r²SCAN run on tetragonal FeNi3 (P4/mmm, no. 123) finished: cell volume per atom = 10.8 Å3/atom; vs experiment: FeNi3 (Pm-3m): volume = 11.14 Å³/atom (diffraction)
r²SCAN run on ZrTiCu (I4mm) finished: cell volume per atom = 17.2 Å3/atom
BEEF-vdW run on trigonal SrYAu2Zn2 (P-3m1, no. 164) finished: cell volume per atom = 23.9 Å3/atom
r2SCANh run on monoclinic CaAl2O4 (P2_1, no. 4) finished: cell volume per atom = 12.7 Å3/atom; vs experiment: CaAl2O4 (P21/c): volume = 12.73 Å³/atom (diffraction)
r²SCAN run on tetragonal Ga4As2BiP (I-4, no. 82), +1.6% biaxial strain in the (110) plane finished: cell volume per atom = 24.7 Å3/atom
PET-MAD-S 1.6 (machine-learned potential) run on rhombohedral MgCd4Te5 (R3m, no. 160), +2.25% uniaxial strain along [1-100] finished: cell volume per atom = 35.1 Å3/atom
PBEsol run on tetragonal Cd2GeS4 (I-42m, no. 121) finished: cell volume per atom = 24.5 Å3/atom
HSE06 run on cubic Pd7Pb (Fm-3m, no. 225) finished: cell volume per atom = 15.8 Å3/atom
PET-MAD-S 1.6 (machine-learned potential) run on tetragonal B3N2P (I-4m2, no. 119) finished: cell volume per atom = 7.6 Å3/atom
PBEsol run on TiPd2 (I4/mmm), -3% uniaxial strain along [001] finished: cell volume per atom = 14.8 Å3/atom
r²SCAN run on CePuO5 (C2/c) finished: cell volume per atom = 15.9 Å3/atom
r²SCAN run on Y4Mg3Au (P4/mmm) finished: cell volume per atom = 26.4 Å3/atom